DFT results

Task: estimate the r2SCAN result for a (0001) slab of IrSn₄ in P3₁21 (half a layer of Sn termination above Sn).
Answer: vacuum work function 4.42 eV

Q: What does r2SCAN+D3(BJ) give for Hf₄AsPTe₄ in C2/m?
A: The atomic volume is 25.2 Å^3/atom.

Q: What does HSE06 give for bromine incorporated on the oxygen site (Br(O)) in amorphous Hf₁₈.₁₈Si₁₈.₁₈N₁₈.₁₈O₄₅.₄₅ (at.%) (remark: this method failed its lab check in oxides; a learned potential made the glass; the carrier often lies away from the defect)?
A: The site-to-site standard deviation of the ε(+1/0) transition level relative to the valence band maximum is 0.28 eV, the site-to-site standard deviation of the ε(0/-1) transition level relative to the valence band maximum is 0.57 eV and the site-to-site standard deviation of the ε(+1/-1) transition level relative to the valence band maximum is 0.31 eV.

Q: What does r2SCAN give for La2CrO6 in C2/c (at 300 K)?
A: The 90% thermal conductivity accumulation frequency is 340 1/cm.

Task: estimate the LDA result for CsRb₂At₃ in P3̄m1.
Answer: lowest optical phonon frequency at Γ (imaginary shown as negative) 35.08 1/cm

Q: What does r2SCAN+U give for PbCo(SeO4)2 in C2/m?
A: The EFG tensor eigenvalue V_zz for Pb is -18.3 ×10²¹ V/m², the η_Q(Pb) is 0.04, the EFG tensor eigenvalue V_zz for Co is -8.43 ×10²¹ V/m², the η_Q(Co) is 0.76, the magnitude of the Co quadrupole coupling constant is 85.6 MHz and the Co NQR frequency ν_NQR (highest line) is 17.2 MHz.

Experimentally, K2S3O6 (Pnma) has a volume of 17.43 Å³/atom (diffraction).
Task: estimate the r2SCAN result for potassium trithionate (K₂S₃O₆) in Pnma.
Answer: atomic volume 17.5 Å^3/atom

Q: What does r2SCAN+D3(BJ) give for C₂₈H₁₆N₂ in C2/c (at 1.5 GPa) (remark: without LO-TO splitting)?
A: The maximum zone-center phonon frequency (no LO-TO splitting) is 3241 1/cm.